DFT results

compound	symmetry	system	theory	volume [Å^3/atom]	expt.
PtAlCu2	I-4m2	-	DFT (PBE)	13.4	-
Ni3Sn-type ZrNi3	-	-	PET-OMat-S (machine-learned potential)	13.1	volume 13.13 Å³/atom (diffraction)
Hg3Cs2Te4	Ibam	-	r²SCAN+rVV10	37.8	-
Al3AgSc2	P6_3/mmc	-	DFT (r2SCAN)	18.1	-
Cu	Fm-3m	-	DFT (PBEsol)	11.3	volume 11.60 Å³/atom (diffraction)
MnCuF6	P-1	-	r²SCAN+U	11.5	-
cubic ReO3	-	at 5 GPa	SevenNet-0 (machine-learned potential)	13.4	ReO3 (Pm-3m) at ambient pressure: volume 13.02 Å³/atom (diffraction)
Al2Ti	Fd-3m	-	DFT (r2SCAN)	15.8	Al2Ti (Cmmm): volume 16.09 Å³/atom (diffraction)
antifluorite Na2S	Fm-3m	-3% biaxial strain in the (110) plane	MACE-MPA-0 (machine-learned potential)	22.7	unstrained Na2S (Fm-3m): volume 23.39 Å³/atom (diffraction)
Be	P63/mmc	+1.5% biaxial strain in the (10-10) plane	DFT (PBEsol)	8.0	unstrained Be (P63/mmc): volume 8.11 Å³/atom (diffraction)
rock-salt ScAs	-	-	PW91	20.7	volume 20.39 Å³/atom (diffraction)
InCuSe2	R3m	-	PET-OMat-S (machine-learned potential)	25.3	InCuSe2 (I-42d): volume 24.24 Å³/atom (diffraction)
ZnMgO2	P-6m2	-2% biaxial strain in the (0001) plane	rigid-ion Morse (force field)	10.7	-
Li3SeCl	R3m	-	r²SCAN+rVV10	19.2	-
YRhSi2	Immm	-	DFT (r2SCAN)	17.6	-
Al2GaP2As	P3m1	+1% biaxial strain in the (0001) plane	PBEsol+D3(BJ)	21.1	-
defect chalcopyrite Ga2CdS4	I-4	-	DFT (PBEsol)	22.1	volume 22.37 Å³/atom (diffraction)
Fe6Mn2O11	C2/m	-	DFT (r2SCAN)	10.8	-
GaGeTe	R-3m	-	DFT (PBE)	31.0	-
SnCdSeTe	R3m	-	DFT (PBEsol)	26.4	-
WHgSr2O6	Fm-3m	-	hybrid DFT (HSE06)	14.4	-
AlBN2	R3m	-1% uniaxial strain along [0001]	DFT (PBEsol)	8.1	-
Ni3GeSb	P-6m2	-	DFT (r2SCAN)	13.9	-
breithauptite (NiSb)	P6_3/mmc	-	DFT (PBEsol)	16.8	volume 17.28 Å³/atom (diffraction)